Computed values

r2SCAN meta-GGA run on Sc2VRu3 in P63/mmc (remark: the magnetic order is undecided) finished: largest atom-resolved magnetic moment = 0.18 μB, μ_0M_s = 0.00 T, magnitude of the spin polarization at the Fermi level = 0.00 %, energy advantage of parallel spin alignment over the best alternative arrangement = -1 meV per magnetic atom
MACE-MPA-0 (machine-learned potential) run on Mn2EuSb2 in P3m1 finished: lowest zone-center optical phonon frequency (negative if imaginary) = 51.42 cm^-1
r2SCAN meta-GGA run on Ti4C2PS in P-6m2 finished: ρλ product along the least favorable axis = 24.9 ×10⁻¹⁶ Ω m²
rVV10 run on MoCu2Br6 in R-3, biaxially strained by +2.4% in the (0001) plane finished: cell volume per atom = 27.0 A^3/atom
r2SCAN with HSE06 band edges run on AlCd2AgS4 in I-42m, point defect Al_{Cd} finished: trap level E_t − E_v (0/+1) = 2.43 eV, trap depth E_c − E_t (0/+1) = 0.04 eV
HSE06 hybrid DFT run on VCaAs2O8(1 0 0) surface in C2/m, t_film = 12.0 Å finished: WF = 6.80 eV
DFT-LDA run on MgBa2B2O6 in R-3m finished: cell volume per atom = 11.9 A^3/atom; vs observed: volume 12.38 Å³/atom (diffraction)
r2SCAN with HSE06 band edges run on rutile tin(IV) oxide in P4_2/mnm, point defect Cu_{i} finished: ZPL energy for hole capture by the +1 charge state = 2.19 eV, d_FC (hole capture, initial charge state +1) = 0.90 eV, mean energy of the phonons coupled to hole capture by a centre of charge +1 = 56 meV, Huang–Rhys factor S (lower bound, hole capture, q = +1) = 16.2, classical barrier for nonradiative hole capture in charge state +1 = 0.46 eV, E_em (radiative h⁺ capture, initial charge +1) = 1.29 eV
r2SCAN meta-GGA run on Al3TiHf12 in P4/mmm finished: 400–700 nm absorption cross section per volume of a sphere in water in the small-particle limit = 15 μm²/μm³, 700–1350 nm absorption cross section per volume of a sphere in water in the small-particle limit = 4.0 μm²/μm³
r2SCAN meta-GGA run on AlZn2Ag2 in C2/c finished: bulk modulus = 104 GPa
HSE06 hybrid DFT run on TaRb3Te2Se2 in Fmm2 finished: calculated band-gap energy = 2.40 eV
DFT (PBEsol) run on CoFe2Ge in F-43m finished: total magnetic moment per atom = 1.25 μB/atom; vs observed: saturation moment per atom 1.25 μB (polycrystal, 5 K, SQUID magnetometry at 5 T)